Experimentally, TaCr2 (Fd-3m) has a formation enthalpy of -27 kJ/mol, or -0.0932 eV per atom (at 298 K, from earlier thermochemical measurements). AM05 gives cubic Laves phase TaCr2 (remark: doubtful: it includes the strain energy of another functional's geometry) an E_form of -0.12 eV/atom.

WC gives Ag3Sn2 (space group C2/m) (remark: doubtful: it includes the strain energy of another functional's geometry) an E_form of 0.07 eV/atom.

r2SCAN+rVV10 predicts that PtSeS (space group R-3m) has an E_form of -0.42 eV/atom.

Experimentally, Cu2NiSn (alloy, Fm-3m) has a formation enthalpy of -56.39 kJ/mol (298 K, tin solution drop calorimetry). RPBE gives Cu2NiSn (space group Fm-3m) an E_form of 0.06 eV/atom.

r²SCAN gives Fe3Ir4 (space group I4/mmm) an E_form of -0.14 eV/atom.

r²SCAN gives SrAgSb (space group P-6m2) an E_form of -0.82 eV/atom.

r²SCAN predicts that Au2Si3Bi (space group C2/m) has an E_form of 0.04 eV/atom.

r²SCAN predicts that Hf3N4 (space group R-3m) has an E_form of -1.79 eV/atom.

r²SCAN gives Bi2Ti2O7 (space group I-42d) an E_form of -2.41 eV/atom.

r2SCAN+rVV10 predicts that Na2Au3Bi5 (space group Ibam) has an E_form of -0.07 eV/atom.

Measurements on TlAgS (Pnma) find a formation enthalpy of -72.91 kJ/mol (298 K, EMF). MS2 predicts that TlAgS (space group P4/nmm) has an E_form of -0.14 eV/atom.

HSE gives Y6AlSn (space group P4/mmm) (remark: doubtful: it includes the strain energy of another functional's geometry) an E_form of -0.32 eV/atom.